Calculated properties

r²SCAN run on YMg14Al (Amm2) finished: E_above_hull = 51 meV per atom, cohesive energy Ec = 2.00 eV atom⁻¹, DOS at EF = 0.40 per eV per atom, Sommerfeld constant without mass enhancement = 15.0 mJ/(mol K²), density = 2.07 g/cc
r²SCAN run on Mo2IrPd (Pmm2) finished: E_above_hull = 41 meV per atom, cohesive energy Ec = 5.78 eV atom⁻¹, DOS at EF = 0.63 per eV per atom, Sommerfeld constant without mass enhancement = 5.96 mJ/(mol K²), density = 13.74 g/cc, ΔEf with SOC = -0.159 eV atom⁻¹
r²SCAN run on Y3Co2Ni (P4/mmm) finished: E_above_hull = 25 meV per atom, cohesive energy Ec = 4.59 eV atom⁻¹, DOS at EF = 0.42 per eV per atom, Sommerfeld constant without mass enhancement = 5.94 mJ/(mol K²), density = 6.35 g/cc
r²SCAN run on YNi₂In (P6₃/mmc) finished: E_above_hull = 69 meV per atom, cohesive energy Ec = 4.35 eV atom⁻¹, DOS at EF = 0.68 per eV per atom, Sommerfeld constant without mass enhancement = 6.40 mJ/(mol K²), density = 7.57 g/cc
r²SCAN run on CaMgNi₄ (F4̄3m) finished: E_above_hull = 7 meV per atom, cohesive energy Ec = 3.87 eV atom⁻¹, DOS at EF = 0.71 per eV per atom, Sommerfeld constant without mass enhancement = 10.08 mJ/(mol K²), density = 5.93 g/cc
r²SCAN run on V2ReSi (Ama2) finished: E_above_hull = 0.0 meV per atom, cohesive energy Ec = 5.98 eV atom⁻¹, DOS at EF = 0.50 per eV per atom, Sommerfeld constant without mass enhancement = 4.76 mJ/(mol K²), density = 10.1 g/cc, ΔEf with SOC = -0.574 eV atom⁻¹
r²SCAN run on AcMn2H6 (P6/mmm) finished: E_above_hull = 0.0 meV per atom, cohesive energy Ec = 3.05 eV atom⁻¹, DOS at EF = 0.32 per eV per atom, Sommerfeld constant without mass enhancement = 6.84 mJ/(mol K²), density = 6.31 g/cc, ΔEf with SOC = -0.379 eV atom⁻¹
r²SCAN run on monoclinic TiO finished: E_above_hull = 55 meV per atom, cohesive energy Ec = 6.51 eV atom⁻¹, DOS at EF = 0.12 per eV per atom, Sommerfeld constant without mass enhancement = 0.56 mJ/(mol K²), density = 4.95 g/cc; vs observed: density = 4.93 g/cm³ (α, monoclinic, theoretical density); TiO (cubic, Fm-3m): cohesive energy = 6.42 eV per atom (atomization enthalpy at 298 K, thermochemical cycle)
r²SCAN run on ZrIrPdSn (F4̄3m) finished: E_above_hull = 99 meV per atom, cohesive energy Ec = 5.73 eV atom⁻¹, DOS at EF = 0.63 per eV per atom, Sommerfeld constant without mass enhancement = 5.88 mJ/(mol K²), density = 11.97 g/cc, ΔEf with SOC = -0.675 eV atom⁻¹
r²SCAN run on V₃Rh₄Ga (P2₁) finished: E_above_hull = 31 meV per atom, cohesive energy Ec = 5.33 eV atom⁻¹, DOS at EF = 0.47 per eV per atom, Sommerfeld constant without mass enhancement = 8.88 mJ/(mol K²), density = 9.68 g/cc
r²SCAN run on Ti₄Mn₂N (Fd3̄m) finished: E_above_hull = 34 meV per atom, cohesive energy Ec = 4.94 eV atom⁻¹, DOS at EF = 0.63 per eV per atom, Sommerfeld constant without mass enhancement = 10.50 mJ/(mol K²), density = 5.52 g/cc
r²SCAN run on Li4GaRhO6 (C2) finished: E_above_hull = 23 meV per atom, cohesive energy Ec = 4.43 eV atom⁻¹, DOS at EF = 0.23 per eV per atom, Sommerfeld constant without mass enhancement = 6.6 mJ/(mol K²), density = 4.67 g/cc
r²SCAN run on AcAuGe (P6₃/mmc) finished: E_above_hull = 0.0 meV per atom, cohesive energy Ec = 4.56 eV atom⁻¹, DOS at EF = 0.19 per eV per atom, Sommerfeld constant without mass enhancement = 1.32 mJ/(mol K²), density = 10.6 g/cc, ΔEf with SOC = -0.967 eV atom⁻¹
r²SCAN run on SrY₁₂Ni₆ (Im3̄) finished: E_above_hull = 76 meV per atom, cohesive energy Ec = 4.34 eV atom⁻¹, DOS at EF = 0.48 per eV per atom, Sommerfeld constant without mass enhancement = 21.5 mJ/(mol K²), density = 5.02 g/cc
r²SCAN run on InMo3Se3 (P63/m) finished: E_above_hull = 0.0 meV per atom, cohesive energy Ec = 4.36 eV atom⁻¹, DOS at EF = 0.017 per eV per atom, Sommerfeld constant without mass enhancement = 0.28 mJ/(mol K²), density = 6.67 g/cc; vs observed: Sommerfeld coefficient = 0.91 mJ/(mol K²) for In2Mo6Se6 (with about 5% of the In missing, from 1.3 to 10 K, by relaxation calorimetry, on a single crystal)
r²SCAN run on CaMg₂Ni₂ (I4/mmm) finished: E_above_hull = 109 meV per atom, cohesive energy Ec = 3.00 eV atom⁻¹, DOS at EF = 0.46 per eV per atom, Sommerfeld constant without mass enhancement = 5.40 mJ/(mol K²), density = 3.62 g/cc